Simulation summary

r2SCAN gives Sc2P3N7 [P-421m] (at 600 kelvin) a median phonon mean free path for heat conduction of 17 nm, a median group velocity vg of the heat carriers of 5.5 km s⁻¹ and a median lifetime of the phonons responsible for heat conduction of 3.7 ps.
PBEsol+DMFT gives the W-Pd-Pt compound WPd2Pt [I4/mmm] a maximum PM-phase persistent d-shell moment of 0.010 μ_B, a largest instantaneous d-electron local moment of 0.788 μ_B and a quasiparticle mass enhancement 1/Z of 1.010.
r2SCAN gives Y3Bi5O12 (yttrium bismuth oxide) [I-43m] a maximum phonon frequency of 667 cm-1, a highest Γ-point LO phonon wavenumber of 654 cm-1, a ⟨ωph⟩ of 289 cm-1, a Debye temperature from the mean lattice vibrational frequency of 554 K, a maximum phonon gap of 14 cm-1 and a vibrational zero-point energy of 53.7 meV atom⁻¹.
HSE06 gives BiMnGeO5 [C2/c] an electronic dielectric constant of 4.79, a refractive index (RI) of 2.19, a linear birefringence of 0.096, a normal-incidence reflectivity from ε∞ of 0.139 and an αe of 13.4 Å³ per formula unit.
revTPSS gives La2W4SiGe3C2 [I4mm] (uniaxially strained by +1.6% along [110], zero transverse strain) a N(E) within ~0.4 eV of EF of 0.454 states/eV per atom.
r2SCAN predicts that Ga3AlN4 (gallium aluminum nitride) [P-43m] has a thermal-expansion term (dE_g/dT)_TE at 300 K of -0.09 meV/K, a lattice expansion contribution to the zero-point renormalization of the band gap of -57 meV and a ΔEg(300 K) from thermal expansion (incl. zero-point) of -68 meV.
r2SCAN predicts that Cu7Ag [P4/mmm] has an absorptive part of the interband relative permittivity at 3 eV of 6.4 and an absorptive part of the interband relative permittivity at 5 eV of 6.3.
r²SCAN+rVV10 gives TaNSe [R-3m] a calculated monolayer band gap of 0.29 eV, a calculated minimum direct band gap of the monolayer of 0.42 eV and a calculated monolayer bandgap with SOC of 0.11 eV.
r²SCAN shifted to the HSE06 gap gives ZnGaAlF6 (zinc gallium aluminum fluoride) [P312] an E_onset (direct absorption, α = 1/μm) of 5.74 eV, a calculated optical absorption onset relative to Eg of 0.20 eV, an E_onset (direct absorption, α = 10/μm) of 5.89 eV, a direct-transition absorption coefficient α(589 nm) of 0.00 per μm and an ideal solar cell efficiency η (thickness L = 0.5 μm, direct absorption) of 0.0 %.
r²SCAN+rVV10 gives C20H34N4O8Pd [P-1] a number of 2p electrons per nitrogen atom in filled states of 2.5, a centroid of the occupied N 2p PDOS (E_VBM = 0) of -6.56 eV, a number of 1s electrons per hydrogen atom in filled states of 0.7, a centroid of the occupied H 1s PDOS (E_VBM = 0) of -4.89 eV, a number of 4d electrons per palladium atom in filled states of 8.6 and a centroid of the occupied Pd 4d PDOS (E_VBM = 0) of -1.38 eV.
r2SCAN predicts that Pb3SnHg2Te6 (lead tin mercury telluride) [Cmmm] has a N(E) within ~0.4 eV of EF of 0.305 states/eV per atom.
r²SCAN+U+rVV10 gives Cs2TlWCl6 (cesium thallium tungsten chloride) [Fm-3m] a net spin moment of 0.0 μ_B/atom.
r2SCAN predicts that the Ba-Au-In compound Ba5AuIn4 [P4/mmm] has a DOS at EF of 0.68 per eV per atom.
r²SCAN with HSE06 band edges predicts that a ScNiSi/F-terminated diamond (111) Schottky junction (remark: this method failed its lab check) has an n-SBH of 1.80 eV and a p-SBH of 3.49 eV.
r2SCAN predicts that CuS2 on AlGaN2(000-1) has an interfacial energy γ of 1.00 J/m^2.
r2SCAN predicts that a neutral vacant vanadium site in Ti3VN4 (titanium vanadium nitride) [Pm-3m] (V-rich limit) has an energy of formation with atoms fixed at their unrelaxed positions of 2.61 eV and a Δμ_tot of 2.2 μ_B.
r²SCAN+rVV10 gives RbICl6 [C2/c] a shortest I–Cl bond length of 2.49 Å and a shortest Rb–Cl bond length of 3.50 Å.
r²SCAN+rVV10 gives Ba2ZnSb2 (barium zinc antimonide) [Cmc21] (at 300 kelvin) a phonon thermal conductivity (κph) of 0.83 W/mK, a κ_lat without phonon-isotope scattering of 0.83 W/mK, a κph with boundary scattering for 100 nm grains of 0.67 W/mK, a phonon thermal diffusivity of 0.73 mm²/s, a volumetric heat capacity at constant volume of 1.13 MJ/(m³ K) and a heat-capacity-weighted anharmonic linewidth (% of frequency) of 4.6.
r²SCAN+rVV10 gives BaSr5S6 (barium strontium sulfide) [C2/m] a Ba-site Vzz of 0.48 ×10²¹ V/m², a (Vxx − Vyy)/Vzz at the Ba site of 0.63, a Ba quadrupolar coupling constant CQ (absolute value) of 2.74 MHz and a highest Ba NQR frequency of 1.46 MHz.
r2SCAN gives Y3NCl6 [P-1] an effective electron mass at 8° to the a* axis of 2.6 m_0, an effective electron mass at 15° to the c direction of 4.1 m_0 and a me* at 20° from the (010) plane normal of 7.0 m_0.
r²SCAN+rVV10 predicts that InP (110) (F-43m) on top of AlAs (110) (F-43m) has an interfacial work of separation of 1.90 J/m^2, a minimum distance across the interface of 2.35 Å and an interface dipole energy of -0.02 eV.
r2SCAN gives La2W3O12 (lanthanum tungsten oxide) [C2/c] a slope of ω(P) for the highest-energy phonon of 1.3 cm-1/GPa, a Grüneisen constant of the highest-frequency vibration of 0.08, a min. Grüneisen γ (modes ≥ 50 cm-1) of -0.5 and a bulk modulus B of 63 GPa. In the lab, La2W3O12 (C2/c) shows a bulk modulus of 63.4 GPa (powder, diamond-anvil-cell XRD to 6 GPa).
PBEsol predicts that the (100) face of La-Cu-Sn compound La3Cu2Sn2 [Immm] (8.8 Å thick layer) has a N(E) within ~0.2 eV of EF of 0.922 states/eV per atom, a spin polarization near EF of 15.07 % and a largest on-site spin moment of 0.103 μ_B.
r2SCAN predicts that L21 Cu2MnAl has a K0 of 131 GPa. As measured, it has a bulk modulus of 109.9 GPa (300 K, from the elastic constants measured by Michelutti et al.).
r²SCAN+U predicts that Sr2La6Cu7FeO20 [Pm] has a shear modulus of 64.7 GPa, a Young's modulus (Y) of 169 GPa, a transverse contraction ratio of 0.31, a theoretical density of 6.75 g/cm³, a bulk modulus B of 146 GPa and a universal anisotropy of 0.71.
PBEsol predicts that Li2CuAs (lithium copper arsenide) [P-3m1] has a cell parameter a of 4.123 Å and a lattice constant c of 7.891 Å.
r2SCAN predicts that TaW2Mo3 [P4/mmm] has an atomic volume of 16 Å³ per atom.
HSE06 gives ReOF3 [P42/mnm] a calculated band gap with SOC of 0.00 eV.
r²SCAN with HSE06 band edges gives LiCa2C3H [P4/mbm] a p-type pinning level above the valence band edge of 0.02 eV and an EC − EF at the n-type dopability limit of 0.36 eV.
r2SCAN predicts that the Ni-Rh-Pt compound Ni2RhPt [P4/mmm] has an atomic volume of 13 Å³ per atom.
r²SCAN+rVV10 predicts that PbRhH2F8 [C2/m] has a splitting between the top valence band and the next same-spin band of 0.23 eV.
r²SCAN+U predicts that Ba3CaFe2O9 (barium calcium iron oxide) [P63/mmc] (at 300 kelvin) has a cutoff frequency for 50% of the phonon heat transport of 60 cm-1 and a cutoff frequency for 90% of the phonon heat transport of 280 cm-1.